Simulation summary

Within LDA, CsNCO (space group R3m) is found to have a formation energy per atom of -1.09 eV/atom.
Within r2SCAN + SOC, electrons in LiIrSn4 (space group I4/mcm) (remark: The undoped crystal's own electrons and holes change the coefficient by 10 μV/K or more up to 10²¹ per cm³ at 300 K, up to 10²¹ at 600 K and up to 10²¹ at 900 K, and the second set's often at heavier doping and lower temperature too. Those values hang on the overlap, and on giving electrons and holes the same relaxation time. HSE06 gives these bands no gap) is found to have a Seebeck coefficient at room temperature and a carrier concentration of 1e+18 cm⁻³ of -21 μV K⁻¹, a Seebeck coefficient at room temperature and a carrier concentration of 1e+19 cm⁻³ of -21 μV K⁻¹, a Seebeck coefficient at room temperature and a carrier concentration of 1e+20 cm⁻³ of -26 μV K⁻¹ and a Seebeck coefficient at room temperature and a carrier concentration of 1e+21 cm⁻³ of -26 μV K⁻¹.
Within CAM-B3LYP, SnPb3Se3Te (space group Amm2) (-2% (001) biaxial strain) (remark: doubtful: the run may have ended in a false, metastable or unconverged electronic or spin state) is found to have a theoretical lowest direct band-gap energy E_dir of 0.786 eV.
CdSb-type ZnSb was studied in r2SCAN+D3, where its cell parameter a equals 6.172 Å, its lattice parameter b equals 7.676 Å and its unit-cell parameter c equals 8.075 Å. In the lab, ZnSb (Pbca) shows a = 6.205, b = 7.746, c = 8.103 Å (orthorhombic ZnSb, 300 K, powder XRD, on the paper's own axes).
Within DD-RSH-CAM, a missing F atom in BaTe2F10 (space group C2/c) (8f site, fractional coordinates 0.17, 0.1, 0.46) (remark: further charges may be stable) is found to have an E(1+/1-) - E_VBM of 5.53 eV and an E_CBM - E(1+/1-) of 3.54 eV.
Sn2PdTi6 (space group P-62m) was studied in GGA-PBEsol, where its elastic modulus C33 equals 154.7 GPa, its elastic modulus C44 equals 76.99 GPa, its VRH Poisson's ratio equals 0.317, its longitudinal acoustic velocity (polycrystalline average) equals 5.506 km/s, its isotropic aggregate VS equals 2.849 km/s and its Debye temperature from elastic wave velocities equals 365.1 K.
ordered InTe0.5S0.5 (space group Pmn21) was studied in PET-MAD-S 1.6 (machine-learned potential) (remark: doubtful: it relaxed to a cell whose proportions differ from the given one's by over 8%), where its B0 equals 25 GPa.
Within r2SCAN with HSE06 band edges, a substitutional Al impurity at the Mg site in Zn2MgSe3 (space group Cc) is found to have an E(1+/0) - E_VBM of 2.75 eV and an E_CBM - E(1+/0) of 0.03 eV.